Compound	Space group	Case	Method	Remark	Result	measured
Fe3NiN	Pm-3m	-	DFT-r2SCAN	-	density 7.47 g cm⁻³; E_compound − E_competing phases 54 meV per atom; E_coh per atom 4.74 eV atom⁻¹; Fermi-level density of states 0.73 per eV per atom	-
MoSTe	Cm	sheet, 3 layers	rVV10	-	cleavage energy Ecl 0.46 J/m2	-
L12 AuAg3	-	(111) surface plane, 4.7 Å thick layer	LDA (VWN)	doubtful: it includes the strain energy of another functional's geometry	surface energy 1.20 J/m2	-
trigonal ScAl2N3	P3m1	uniaxial [0001] strain of +1%	DFT-PBEsol	-	strain averaged over the two transverse directions -0.199 %	-
hexagonal MnWN2	P63/mmc	-	DFT-r2SCAN	-	density 10.98 g cm⁻³; E_coh per atom 5.82 eV atom⁻¹	-
cubic BaSc2F8	Fm-3m	-	DFT-r2SCAN	-	volume 26.9 Å3/atom	-
trigonal BaNb6S8	P-3	-	r2SCAN+rVV10	-	density 5.75 g cm⁻³; E_compound − E_competing phases 38 meV per atom; E_coh per atom 5.92 eV atom⁻¹; Fermi-level density of states 0.17 per eV per atom	-
cubic Rb2LiLuF6	Fm-3m	-	DFT-r2SCAN	-	net magnetization 0.00 μB per atom	-
zinc-blende CdTe	F-43m	biaxially strained by +1.2% in the (001) plane	DFT-PBE	-	volume 36.8 Å3/atom	unstrained CdTe (F-43m): volume 34.01 Å³/atom (diffraction)
rhombohedral TaSiB2	R-3m	-	PET-MAD-S 1.6 (machine-learned potential)	-	E_f 0.25 eV atom⁻¹	-
monoclinic GeSnSi4N8	Pm	-	WC	-	harmonic average of the effective mass of holes over crystal directions 1.353 m_0	-
rhombohedral CaCAs2	R-3m	-	AM05	-	harmonic average of the effective mass of holes over crystal directions 0.185 m_0	-